CsNaPdH2 (space group I4mm), +0.75% biaxial strain in the (001) plane / DFT-HSE06 / calculated direct band gap: 1.627 eV
(010)-oriented K2PdSe2 surface (space group Immm), Se-terminated, with K2Pd beneath / r2SCAN+rVV10 / surface energy σ: 0.61 J m-2
CuMgP4O12 (space group C2/c), at 300 K / DFT-r2SCAN / median heat-carrier MFP: 17 nm / median speed of heat-carrying phonons: 3.2 km s⁻¹ / thermal-conductivity-weighted median phonon lifetime: 4.8 ps
P2H (space group C2/m) / r2SCAN+rVV10 / atomic volume: 16.9 Å^3/atom
MgNi6Zn5 (space group Immm) / DFT-r2SCAN / first-neighbor distance r(Ni–Zn): 2.45 Å / first-neighbor distance r(Mg–Ni): 2.55 Å
Ba3H5Cl (space group Cmcm) / DFT-HSE06 / calculated band-gap energy: 3.38 eV
Hf2CSb (space group P63/mmc) / DFT-r2SCAN / atomic volume: 17.3 Å^3/atom
MgZr7TaAl2Pb4N4 (space group Pm) / DFT-r2SCAN / magnetic moment: 0.00 Bohr magnetons per atom
ScV3B8 (space group P6/mmm) / DFT-r2SCAN (remark: metallic, and in good metals electrons carry most of the heat) / κ_e (Wiedemann–Franz, 300 K): 59 W/mK / K/μ: 1.05 / longitudinal sound velocity v_L: 11.2 km s⁻¹ / shear-wave speed c_s: 7.28 km s⁻¹ / mean sound velocity v_m: 7.99 km s⁻¹ / Debye temperature (Θ_D): 1177 K / minimum lattice thermal conductivity: 3.5 W/mK
K3La2ScSe6 (space group C2/m) / r2SCAN+rVV10 / electron density-of-states effective mass: 1.4 m₀ / conduction-band effective DOS at room temperature: 4e+19 cm^-3 / ΔE to next CB: 0.21 eV / effective mass of a hole (m*_h): 1.0 m₀ / m_dh*: 1.7 m₀ / effective density of states in the valence band at room temperature: 5.5e+19 cm^-3
MgCr2Se4 (space group Fd-3m) / DFT-r2SCAN / magnetic moment: 0.86 Bohr magnetons per atom
Sr2CoMoO6 (space group C2/m) / r2SCAN+U shifted to the HSE06 gap / static index of refraction (electronic only): 2.31 / clamped-ion dielectric permittivity ε(∞): 5.35 / n at 589 nm: 2.48 / Δn(λ → ∞): 0.016 / Δn at 589 nm: 0.023 / threshold energy for direct absorption of 1 per micrometer: 2.81 eV
Sr2ScNbO6 (space group R-3) / r2SCAN+D3(BJ)-ATM / lowest q = 0 optical phonon frequency ν_opt (minus sign if imaginary): -32.13 1/cm / ε_∞ (isotropic average): 4.508 / direction-averaged n(0): 2.123 / optical anisotropy Δn (n_e − n_o): -0.020
amorphous Hf0.77Si0.23O1.333N0.444 / r2SCAN+rVV10 (remark: a learned potential made the glass) / mass density: 8.198 g/cm³ / Young's modulus: 147.316 GPa / cation coordination number (mean): 5.653 / average nearest-neighbor bond length: 2.048 Å / energy of formation from the elements: -2.990 eV/atom
Cu6VWSe8 (space group F-43m) / DFT-r2SCAN / G: 18.3 GPa / Young's modulus: 47.1 GPa / Poisson's ratio: 0.29 / ρ: 5.84 g/cm³ / bulk modulus (K): 37.0 GPa / universal anisotropy factor A_U: 0.04
MgSO4 (space group R-3c) / DFT-r2SCAN / K_0: 97 GPa [lab value: MgSO4 (Cmcm): bulk modulus = 64.11 GPa (neutron powder diffraction to 6.4 GPa at room temperature)]